Calculated properties

CdCl2-type nickel diiodide by RPBE → spin magnetic moment μ_S on the nickel atom 1.31 μB; vs measured: ordered moment = 1.6 μB (for Ni, 4.2 K, neutron diffraction)
LaNi12B6 (space group Cmc21) by B3LYP → spin magnetic moment μ_S on the nickel atom 0.00 μB